When EuLuF5 in C2/c is calculated with r²SCAN, the first-neighbor distance r(Lu–F) is 2.20 Å and the first-neighbor distance r(Eu–F) is 2.54 Å. When Be2Si2AsP3 in C2 is calculated with r2SCANh, the net magnetization is 0.00 μB/atom. We ran TM on Li2TaBiO6 in R3 and found that its enthalpy of formation is -2.04 eV/atom. When ordered TiTa0.5Nb0.5 in Cmcm is calculated with r²SCAN, the ε2^inter(3 eV) is 16 and the ε2^inter(5 eV) is 13. When VCl3 in R-3 is calculated with HSEsol, the enthalpy of formation is -1.69 eV/atom. As measured, VCl3 (R-3) has a formation enthalpy of -134 kcal/mol (298 K). We ran r²SCAN on Hf3Pd12Zn in P4/mmm and found that its second-order elastic constant C11 is 262 GPa, its second-order elastic constant C12 is 145 GPa, its second-order elastic constant C13 is 149 GPa, its second-order elastic constant C33 is 247 GPa, its second-order elastic constant C44 is 103 GPa and its second-order elastic constant C66 is 99.4 GPa. When CsCl-type PdLi in Pm-3m is calculated with TM, the mean atomic volume is 12.7 Å³/atom. When it is measured, the volume is 13.31 Å³/atom (diffraction). We ran r²SCAN on Ni7AlGe2 in I4/mmm and found that its electric field gradient Vzz at Al is -0.65 ×10²¹ V/m², its asymmetry parameter of the electric field gradient at Al is 0.00, its magnitude of the Al quadrupole coupling constant is 2.31 MHz, its position of the highest-frequency peak in the aluminum NQR spectrum is 0.694 MHz, its electric field gradient Vzz at Ge is -0.11 ×10²¹ V/m² and its asymmetry parameter of the electric field gradient at Ge is 0.00.